Simulation summary

r2SCAN gives MnFeIrGa (F-43m) a magnetic moment per atom of 1.75 μB per atom.

r2SCAN gives Ge3Se4 (C2/m) an interband part of Im ε(ω) at a photon energy of 0.5 eV of 28, an interband part of Im ε(ω) at a photon energy of 0.75 eV of 20, an interband part of Im ε(ω) at a photon energy of 1 eV of 16, an interband part of Im ε(ω) at a photon energy of 1.25 eV of 8.3, an interband part of Im ε(ω) at a photon energy of 1.5 eV of 7.2 and an interband part of Im ε(ω) at a photon energy of 2 eV of 11.

HSE06 gives tausonite (strontium titanate) a calculated Eg^dir of 3.71 eV. Measurements on it find a smallest direct gap of 3.75 eV (perovskite, ellipsometry).

r2SCAN gives Zr2V2GeSi (P4mm) an average volume per atom of 16.6 Å3/atom.